First-principles data

Q: What does r²SCAN give for Hg2Mn3Se4Te [Imm2]?
A: The largest spin moment on one atom is 4.495 μB.

Task: estimate the r2SCAN+rVV10 result for double perovskite Cs2NaFeCl6 [Fm-3m].
Answer: largest spin moment on one atom 4.072 μB
As measured, it has an ordered moment of 3.4 μB (for Fe, 1.5 K, neutron powder diffraction).

Q: What does LDA give for CrNiSi [Pnma] (up-down-up-down spin configuration)?
A: The largest spin moment on one atom is 0.768 μB.

Task: estimate the AM05 result for CoCu3 [Pm-3m] (spins up-up-down-down).
Answer: largest spin moment on one atom 1.275 μB and energy relative to the parallel start 37.72 meV per Co atom

Q: What does rVV10 give for C<sub>6</sub>H<sub>15</sub>Cl<sub>3</sub>CuN<sub>2</sub>O [Pna2<sub>1</sub>]?
A: The largest spin moment on one atom is 0.562 μB.

Task: estimate the r²SCAN result for WCoO3F2 [Cmcm].
Answer: largest spin moment on one atom 2.750 μB

Task: estimate the rVV10 result for C14H24N2NiO15P4 [C2/c] (+1% biaxial strain in the (001) plane).
Answer: largest spin moment on one atom 1.592 μB

Q: What does PBEsol+SOC give for Na<sub>3</sub>CrH<sub>6</sub> [R-3]?
A: The largest spin moment on one atom is 2.835 μB and the largest orbital moment on one atom, in size is 0.015 μB.

Q: What does r²SCAN give for Na<sub>2</sub>MnSnSe<sub>4</sub> [I-4] (-2.4% uniaxial strain parallel to [001])?
A: The largest spin moment on one atom is 4.300 μB.

Task: estimate the HSE06 result for Fe<sub>4</sub>ZnGa(110) surface [C2/m] (14.0 Å thin film) (remark: doubtful: the result may have an error that comes from the set-up or the analysis).
Answer: largest spin moment on one atom 3.077 μB

Task: estimate the r²SCAN result for Cr<sub>3</sub>GaTiSe<sub>8</sub> [R3m] (moments aligned in the same direction).
Answer: largest spin moment on one atom 3.100 μB

Task: estimate the HSE06 result for Rb2VCl3F [Immm] (+2.4% uniaxial strain along [001]) (remark: not the ground state).
Answer: largest spin moment on one atom 2.434 μB, energy relative to the unstrained cell 1.667 meV/atom and uniaxial stress, positive in tension 0.800 GPa

Task: estimate the r²SCAN result for niobium at the bismuth position (Nb<sub>Bi</sub>) in rhombohedral Ba<sub>2</sub>BiTaO<sub>6</sub> (1 out of 4) (remark: doubtful: two programs disagree under PBEsol).
Answer: largest spin moment on one atom 1.096 μB

Q: What does HSE06 give for La<sub>3</sub>NdTe<sub>4</sub>Cl<sub>4</sub> [Fmm2]?
A: The largest spin moment on one atom is 2.879 μB.

Task: estimate the HSE06 result for Na2AuCoO4 [Pm].
Answer: largest spin moment on one atom 1.786 μB

Q: What does SCAN+rVV10 give for MoVTe4 [P-3m1]?
A: The largest spin moment on one atom is 1.297 μB.